First-principles data

ordered Sn0.25Si0.75 [R3m]
functional: DFT (LDA)
cell volume per atom: 23 Å^3/atom

intermetallic Zr5Pb3 [P6_3/mcm]
functional: DFT-PBEsol
cell volume per atom: 23 Å^3/atom
lab value: volume 23.04 Å³/atom (diffraction)

yttrium bromide (YBr) [R-3m]
functional: r²SCAN+rVV10
cell volume per atom: 30 Å^3/atom

calcium neptunium oxide (Ca3NpO6) [R-3]
functional: DFT-r2SCAN
cell volume per atom: 15 Å^3/atom

intermetallic Sr2PdCu [R3m], under biaxial strain of -3% in the (11-20) plane
functional: DFT-HSE06
cell volume per atom: 32 Å^3/atom

In5N4P [R3m]
functional: DFT-r2SCAN
cell volume per atom: 17 Å^3/atom

Ta3VPt8Ni4 [I222]
functional: DFT-PBEsol
cell volume per atom: 14 Å^3/atom

cadmium aluminum chromium sulfide (CdAlCrS4) [P4_122]
functional: DFT-r2SCAN
cell volume per atom: 19 Å^3/atom

hafnium iron silicide (Hf2FeSi) [I-4m2]
functional: DFT-PBEsol
cell volume per atom: 16 Å^3/atom

lanthanum lutetium gallium oxide (La6LuGaO) [F-43m]
functional: rMS-RPBEl
cell volume per atom: 30 Å^3/atom

intermetallic Y2Ru3Ga [R-3m]
functional: DFT-r2SCAN
cell volume per atom: 18 Å^3/atom

EuGe2-type SrGe2
functional: rev-vdW-DF2
cell volume per atom: 25 Å^3/atom
lab value: volume 25.11 Å³/atom (diffraction)

Ba2Cu2NiO2Se2 [I4/mmm]
functional: DFT-r2SCAN
cell volume per atom: 18 Å^3/atom

SrBaO4 [C2/m]
functional: DFT-r2SCAN
cell volume per atom: 15 Å^3/atom

intermetallic MgIrLi2 [Fmmm]
functional: PET-OMAD-S (machine-learned potential)
cell volume per atom: 14 Å^3/atom

intermetallic Eu2NiRhIn4 [Amm2]
functional: DFT-r2SCAN
cell volume per atom: 22 Å^3/atom

lanthanum platinum germanide (La2Pt3Ge) [Fmmm]
functional: DFT-r2SCAN
cell volume per atom: 23 Å^3/atom

TeO3 [R-3c], -2.4% [0001] uniaxial strain
functional: SG4
cell volume per atom: 12 Å^3/atom
lab value: unstrained TeO3 (R-3c): volume 11.35 Å³/atom (diffraction)

Ga3AlN4 [P3m1]
functional: DFT (LDA)
cell volume per atom: 11 Å^3/atom

sodium niobium oxide (NaNbO3) [P2/c]
functional: DFT-r2SCAN
cell volume per atom: 14 Å^3/atom
lab value: NaNbO3 (Pbcm): volume 11.88 Å³/atom (diffraction)

CsTi3O5 [Cmcm]
functional: DFT-r2SCAN
cell volume per atom: 14 Å^3/atom

Hf2NiSb [P21/m]
functional: DFT-r2SCAN
cell volume per atom: 19 Å^3/atom

manganese indium chloride (Mn3In4Cl10) [I4/mmm]
functional: r²SCAN+U+rVV10
cell volume per atom: 26 Å^3/atom

intermetallic FePt9In2 [P4/mmm]
functional: DFT-r2SCAN
cell volume per atom: 16 Å^3/atom

SrCu2SiSe4 [I222]
functional: DFT-r2SCAN
cell volume per atom: 24 Å^3/atom

yttrium titanium telluride (Y2TiTe4) [C2/m]
functional: r²SCAN+rVV10
cell volume per atom: 31 Å^3/atom

sodium aluminum germanide (NaAlGe) [P4/nmm]
functional: SCAN
cell volume per atom: 21 Å^3/atom
lab value: volume 21.46 Å³/atom (diffraction)

zinc indium sulfide (Zn3In2S6) [P3m1]
functional: DFT-r2SCAN
cell volume per atom: 22 Å^3/atom
lab value: volume 22.29 Å³/atom (diffraction)

scandium hafnium selenide (ScHf3Se8) [C2/m]
functional: r²SCAN+rVV10
cell volume per atom: 25 Å^3/atom

scandium niobium gallium nitride (Sc4Nb2Ga3N3) [C2/c]
functional: DFT-r2SCAN
cell volume per atom: 15 Å^3/atom

W2NCl9 [P21/c]
functional: r²SCAN+rVV10
cell volume per atom: 25 Å^3/atom

copper silver phosphide (Cu5AgP) [P4/mmm]
functional: DFT (LDA)
cell volume per atom: 13 Å^3/atom